DFT results

orthorhombic BrCl2Fe (No. 74)
functional: r²SCAN+U+rVV10 shifted to the HSE06 gap
refractive index extrapolated to infinite wavelength: 2.13
ion-clamped dielectric constant: 4.55
refractive index at 589 nm: 2.17
long-wavelength Δn: 0.374
birefringence at 589 nm: 0.866
direct absorption onset at α = 1 μm⁻¹: 1.76 eV

monoclinic F15OSn6Ta (No. 9)
functional: r²SCAN shifted to the HSE06 gap
refractive index extrapolated to infinite wavelength: 1.74
ion-clamped dielectric constant: 3.03
refractive index at 589 nm: 1.78
long-wavelength Δn: 0.076
birefringence at 589 nm: 0.088
V_d: 26

monoclinic Cl8Na3Pu2 (No. 12)
functional: r²SCAN+rVV10 shifted to the HSE06 gap
refractive index extrapolated to infinite wavelength: 2.45
ion-clamped dielectric constant: 6.01
refractive index at 589 nm: 1.81
long-wavelength Δn: 1.667
birefringence at 589 nm: 0.175
direct absorption onset at α = 1 μm⁻¹: 0.54 eV

trigonal MgN2Zn2 (No. 164)
functional: r²SCAN shifted to the HSE06 gap
refractive index extrapolated to infinite wavelength: 2.52
ion-clamped dielectric constant: 6.36
refractive index at 589 nm: 2.67
long-wavelength Δn: 0.184
birefringence at 589 nm: 0.429
direct absorption onset at α = 1 μm⁻¹: 1.48 eV

cubic F6GaY (No. 225)
functional: r²SCAN shifted to the HSE06 gap
refractive index extrapolated to infinite wavelength: 1.38
ion-clamped dielectric constant: 1.91
refractive index at 589 nm: 1.39
V_d: 97
direct absorption onset at α = 1 μm⁻¹: 9.66 eV
computed blueshift of the absorption onset from the bandgap: 0.63 eV

CdHfSiO5 (C2/c)
functional: r²SCAN shifted to the HSE06 gap
refractive index extrapolated to infinite wavelength: 1.85
ion-clamped dielectric constant: 3.42
refractive index at 589 nm: 1.88
long-wavelength Δn: 0.046
birefringence at 589 nm: 0.048
V_d: 45

triclinic AgK2PS4 (No. 2)
functional: r²SCAN+rVV10 shifted to the HSE06 gap
refractive index extrapolated to infinite wavelength: 2.08
ion-clamped dielectric constant: 4.32
refractive index at 589 nm: 2.16
long-wavelength Δn: 0.068
birefringence at 589 nm: 0.082
V_d: 19

cubic O12PuSb4 (No. 204)
functional: r²SCAN shifted to the HSE06 gap
refractive index extrapolated to infinite wavelength: 2.00
ion-clamped dielectric constant: 4.00
refractive index at 589 nm: 2.05
V_d: 25
direct absorption onset at α = 1 μm⁻¹: 3.78 eV
computed blueshift of the absorption onset from the bandgap: 0.37 eV

monoclinic K3Nd2Se6Tm (No. 12)
functional: r²SCAN+rVV10 shifted to the HSE06 gap
refractive index extrapolated to infinite wavelength: 2.29
ion-clamped dielectric constant: 5.23
refractive index at 589 nm: 2.44
long-wavelength Δn: 0.135
birefringence at 589 nm: 0.188
V_d: 10

tetragonal Au2CdI4 (No. 82)
functional: r²SCAN+rVV10 shifted to the HSE06 gap
refractive index extrapolated to infinite wavelength: 2.38
ion-clamped dielectric constant: 5.68
refractive index at 589 nm: 2.67
long-wavelength Δn: 0.010
birefringence at 589 nm: 0.029
direct absorption onset at α = 1 μm⁻¹: 1.97 eV

hexagonal AgBaSb (No. 187)
functional: r²SCAN+rVV10 shifted to the HSE06 gap
refractive index extrapolated to infinite wavelength: 3.41
ion-clamped dielectric constant: 11.6
refractive index at 589 nm: 5.15
long-wavelength Δn: 0.624
birefringence at 589 nm: 1.382
direct absorption onset at α = 1 μm⁻¹: 1.25 eV

cubic Cs2H6Pd (No. 225)
functional: r²SCAN shifted to the HSE06 gap
refractive index extrapolated to infinite wavelength: 1.75
ion-clamped dielectric constant: 3.05
refractive index at 589 nm: 1.80
V_d: 20
direct absorption onset at α = 1 μm⁻¹: 4.39 eV
computed blueshift of the absorption onset from the bandgap: 0.00 eV

tetragonal RbSn (No. 142)
functional: r²SCAN shifted to the HSE06 gap
refractive index extrapolated to infinite wavelength: 3.09
ion-clamped dielectric constant: 9.55
refractive index at 589 nm: 4.26
long-wavelength Δn: 0.010
birefringence at 589 nm: 0.045
direct absorption onset at α = 1 μm⁻¹: 1.49 eV

rhombohedral Ba4CaS5 (No. 166)
functional: r²SCAN+rVV10 shifted to the HSE06 gap
refractive index extrapolated to infinite wavelength: 2.12
ion-clamped dielectric constant: 4.48
refractive index at 589 nm: 2.21
long-wavelength Δn: 0.006
birefringence at 589 nm: 0.009
V_d: 15

monoclinic CaAl2Si3O10·2H2O (No. 9)
functional: r²SCAN shifted to the HSE06 gap
refractive index extrapolated to infinite wavelength: 1.49
ion-clamped dielectric constant: 2.22
refractive index at 589 nm: 1.50
long-wavelength Δn: 0.016
birefringence at 589 nm: 0.017
V_d: 78
observed: CaSi3Al2O10(H2O)2 (metascolecite): refractive index 1.523 (at 589 nm, mean index, partly dehydrated scolecite)

21R-CSi
functional: r²SCAN shifted to the HSE06 gap
refractive index extrapolated to infinite wavelength: 2.50
ion-clamped dielectric constant: 6.24
refractive index at 589 nm: 2.57
long-wavelength Δn: 0.030
birefringence at 589 nm: 0.037
V_d: 31
observed: CSi (21-layer polytype, R3m): size of the birefringence 0.0382 (doped, at 584 nm, interference fringes in a prism); CSi (α): electronic permittivity 6.7 (from n squared); CSi (α, 6H, P63mc): refractive index 2.67